First-principles data

r2SCAN predicts that intermetallic Ni5CuZn3 (space group P-62m, no. 189) has a V/N of 11 Å³ per atom. r2SCAN predicts that UNi2B2C (space group I4/mmm, no. 139) has a V/N of 11 Å³ per atom. r2SCAN predicts that Fe4AlSi3 (iron aluminum silicide) (space group Im-3m, no. 229) has a V/N of 10 Å³ per atom. r2SCAN+D3(BJ) gives C14H9I (space group Pnma, no. 62) (at p = 1.5 GPa) a V/N of 10 Å³ per atom. When C14H9I (Pnma) at ambient pressure is measured, the volume is 11.48 Å³/atom (293 K, diffraction). r2SCAN gives intermetallic PtCu2Au8 (space group C2/m, no. 12) a V/N of 16 Å³ per atom. r2SCAN+rVV10 gives NiTiTe2 (nickel titanium telluride) (space group P-3m1, no. 164) a V/N of 20 Å³ per atom. vdW-DF3-opt1 predicts that CrB-type YGe (space group Cmcm) has a V/N of 22 Å³ per atom. PBEsol predicts that intermetallic Mg2NiAg (space group Fm-3m, no. 225) has a V/N of 16 Å³ per atom. SevenNet-0 (machine-learned potential) gives Tl2CdPbS4 (space group P42/mcm) a V/N of 26 Å³ per atom. r2SCAN gives intermetallic FeCo3Pd3 (space group Imm2, no. 44) (at p = 8 GPa) (remark: doubtful: the cell's symmetry or starting geometry may have kept it from a lower structure) a V/N of 12 Å³ per atom. GAM gives Ti2RuCu (space group P4/mmm) a V/N of 15 Å³ per atom. rev-vdW-DF2 predicts that silicon sesquitelluride (space group R-3, no. 148) has a V/N of 32 Å³ per atom.